| formula | symmetry | case | theory | remark | result | experiment |
|---|---|---|---|---|---|---|
| a-Ta₁₂.₅Si₁₂.₂Hf₆.₆O₆₈.₈ | - | - | r2SCAN+rVV10 | a learned potential made the glass | Cahill-Pohl minimum thermal conductivity at 300 K 0.77 W/(m K); Cahill-Pohl minimum thermal conductivity at high temperature 0.83 W/(m K); longitudinal speed of sound 4.13 km/s; transverse speed of sound 2.32 km/s | - |
| C₁₇H₁₆N₂ | I4₁, No. 80 | - | r2SCAN+rVV10 | - | mean Bader basin volume (C) 10.5 Å³; mean Bader basin volume (H) 7.0 Å³; mean Bader basin volume (N) 17.0 Å³ | - |
| ZnAlAsS | Pmn2₁, No. 31 | - | r2SCAN+rVV10 | - | formation energy -0.8 eV per atom | - |
| MnAs₃O₉ | C222₁, No. 20 | - | r2SCAN+U shifted to the HSE06 gap | - | calculated onset above band gap 0.21 eV; onset of direct absorption at 10 per μm 3.74 eV; direct absorption at 589 nm 0.00 per μm; efficiency of an ideal solar cell 0.5 μm thick by direct absorption 14.7 % | - |
| Ag₂₂Cd₁₄Zn₈S₉ | P4̄m2, No. 115 | - | r2SCAN | - | shear modulus 27 GPa; Young's modulus 74 GPa | - |
| Ag₂InAlTe₄ | I4̄, No. 82 | - | r2SCAN + SOC | The undoped crystal's own electrons and holes change the coefficient by 10 μV/K or more up to 10¹⁸ per cm³ at 900 K, and the second set's often at heavier doping and lower temperature too. Those values hang on the gap, and on giving electrons and holes the same relaxation time. r2SCAN usually makes a gap too narrow. HSE06 gives these bands a gap of 1.32 eV | undoped conductivity over relaxation time (600 K) 0.00031 ×10¹⁸ per Ω m s; undoped conductivity over relaxation time (900 K) 0.012 ×10¹⁸ per Ω m s | - |
| Rb₂AsSnH | P2₁/m, No. 11 | - | PBEsol | - | calculated band gap 0.4 eV | - |
| Ca₃WO₆ | C2/m, No. 12 | uniaxial strain ∥ [100]: +3%, transverse dimensions constant | HSE06 | - | calculated band gap 4.5 eV | unstrained Ca3WO6 (P21/c): band gap 3.6 eV (powder, diffuse reflectance) |
| C₁₆H₁₅BrN₂O₂ | Cc, No. 9 | - | r2SCAN+rVV10 | - | electrons per atom (filled shells, N 2p) 3.5; band centre from the valence band top (filled shells, N 2p) -6.05 eV; electrons per atom (filled shells, Br 4p) 5.0; band centre from the valence band top (filled shells, Br 4p) -3.12 eV | - |
| LiPd₂Sn₂ | P3̄m1, No. 164 | - | r2SCAN | - | states at the Fermi level per eV per atom of its element (Pd 4d) 0.17; states at the Fermi level per eV per atom of its element (Sn 5s) 0.050; states at the Fermi level per eV per atom of its element (Sn 5p) 0.35 | - |
| MoO₃ | P6₃/m, No. 176 | W-on-Mo substitution (W(Mo)) | HSE06 | further charges may be stable | transition level above valence band (+3/+2) 0.54 eV; transition level below conduction band (+3/+2) 3.78 eV; transition level above valence band (+2/0) 0.74 eV; transition level below conduction band (+2/0) 3.58 eV | - |
| TaTe₅ | Cmcm, No. 63 | two-dimensional structure, 2-layer | r2SCAN+D3(BJ) | - | mean distance to the nearest neighbour 2.845 Å; height between the outermost atoms 11.93 Å; mean spacing of the layers 7.138 Å | - |